Computed values

crystal  space group  system  method  remark  result  observed
Ba<sub>2</sub>SrPbPt<sub>2</sub>O<sub>6</sub>  Cm  +1.6% equibiaxial strain in (010)  vdW-DF-cx  -  calculated min. direct gap 1.035 eV  -
zinc hydride (ZnH<sub>2</sub>)  P4<sub>2</sub>/mnm  in the unit cell of MgH<sub>2</sub>  r2SCAN  -  calculated min. direct gap 2.086 eV  -
ordered Si<sub>0.5</sub>Ge<sub>0.5</sub>O<sub>2</sub>  I-4  -  r2SCAN  -  calculated min. direct gap 5.561 eV  -
ordered CdS<sub>0.5</sub>Se<sub>0.5</sub>  R-3m  +3% shear deformation between [1-100] and [11-20]  HSE06  -  calculated min. direct gap 0.721 eV; strain energy 2.112 meV atom⁻¹; shear stress 1.039 GPa  -
anti-Ruddlesden–Popper Ca<sub>4</sub>Bi<sub>2</sub>O  -  +1.5% shear deformation between [100] and [001]  r2SCAN+D3(BJ)-ATM  -  calculated min. direct gap 1.459 eV  -
two-layer pseudowollastonite (CaSiO3)  C2/c  -  M06-SX  -  calculated min. direct gap 6.837 eV  -
hafnium diselenide (HfSe<sub>2</sub>)  R-3m  pressurized to 0.5 GPa  revPBE0  -  calculated min. direct gap 2.932 eV  HfSe2 (1T, P-3m1) at ambient pressure: smallest direct gap = 2.02 eV (reflectivity)
gallia (Ga<sub>2</sub>O<sub>3</sub>)  R3m  -  HSE06  -  calculated min. direct gap 3.724 eV  Ga2O3 (β, C2/m): smallest direct gap = 4.9 eV (ARPES)
pyrite-type iron ditelluride  -  -  r2SCAN  doubtful: the gap is so narrow that the bands may be crossed or inverted  calculated min. direct gap 0.016 eV  -
Cd2HgTe3  Imm2  (010) surface, 20.7 Å film  LDA  -  calculated min. direct gap 0.560 eV  -
Mo5S3Se7  Cm  sheet, 1 layer  HISS+SOC  -  calculated min. direct gap 1.896 eV  -
MgHg2ZnSe4  P-42m  -  HSE06  -  calculated min. direct gap 1.181 eV; reciprocal of the direction-averaged inverse hole effective mass 0.233 m_0  -
MgLaCuP<sub>2</sub>  P3m1  -1.6% equibiaxial strain in (11-20)  HSE06  -  calculated min. direct gap 1.836 eV; strain energy 5.625 meV atom⁻¹; direction-averaged in-plane stress σ<sub>ip</sub> (positive for tension) -2.779 GPa  -
yttrium indium oxide (YInO<sub>3</sub>)  P6<sub>3</sub>/mmc  in the unit cell of LaInO<sub>3</sub>  HSE06  -  calculated min. direct gap 3.494 eV  -
Ca<sub>2</sub>CdO<sub>3</sub>  Immm  -  evGW0@PBEsol  -  calculated min. direct gap 4.083 eV  -
wolframite-type indium niobate  -  +2% equibiaxial strain in (001)  r2SCAN  -  calculated min. direct gap 3.735 eV  -
cesium orthoarsenate (Cs<sub>3</sub>AsO<sub>4</sub>)  Imm2  -  HSE06  -  calculated min. direct gap 4.924 eV  -
FrLiHgTeSe  C222<sub>1</sub>  -  HSE06  -  calculated min. direct gap 1.497 eV  -
PbSnMgTe<sub>3</sub>  Imm2  -  HSE06  -  calculated min. direct gap 1.256 eV  -
CaLa2SnO6  R3  -  r2SCAN  -  calculated min. direct gap 4.872 eV  -
ZnAlAsS  R3m  -3.6% biaxial strain in the (0001) plane  HSE06  -  calculated min. direct gap 2.209 eV  -
TiMo2S6  Cm  sheet, 2 layers  HISS  -  calculated min. direct gap 0.615 eV  -
Cs2GeCl2At2  I4/mmm  on the lattice of Cs2SnCl2At2  AM05  -  calculated min. direct gap 1.614 eV  -
Cs<sub>2</sub>TiSe<sub>3</sub>  Cmcm  -  RS-DDH  -  calculated min. direct gap 2.291 eV  -
wolframite-type scandium tantalate  -  (110)-oriented surface, film thickness 7.3 Å  HSE06  -  calculated min. direct gap 5.121 eV  -
CsBaBi  P4/nmm  pressurized to 3 GPa  r2SCAN  -  calculated min. direct gap 1.121 eV  -
Mg2Cd3Te5  I-4m2  -  HSE06  -  calculated min. direct gap 2.141 eV  Cd0.6Mg0.4Te (alloy, F-43m): band gap = 2.35 eV (film, 5 K)
La<sub>2</sub>Zn<sub>2</sub>AsSbO<sub>2</sub>  P4mm  -  HSE06  -  calculated min. direct gap 0.899 eV  -
MgSe  R-3m  -  HSE06+D3  -  calculated min. direct gap 3.499 eV; reciprocal of the direction-averaged inverse hole effective mass 0.890 m_0  MgSe (zinc blende, F-43m): band gap = 4.05 eV (300 K)
lead pyrotantalate (Pb<sub>2</sub>Ta<sub>2</sub>O<sub>7</sub>)  C2/m  -  M05-2X  -  calculated min. direct gap 7.152 eV  -
Ba<sub>4</sub>AsTe<sub>2</sub>Br  I4/mmm  in the unit cell of Ba<sub>4</sub>SbTe<sub>2</sub>Br  HSE06  -  calculated min. direct gap 1.610 eV; Hill shear modulus 15.40 GPa; VRH-averaged elastic modulus E 38.00 GPa; single-crystal elastic constant C11 55.58 GPa; single-crystal elastic constant C12 8.82 GPa; single-crystal elastic constant C13 10.10 GPa  -
ordered AgCl<sub>0.75</sub>Br<sub>0.25</sub>  I-42m  -1.5% uniaxial strain parallel to [001]  HISS  -  calculated min. direct gap 3.220 eV  -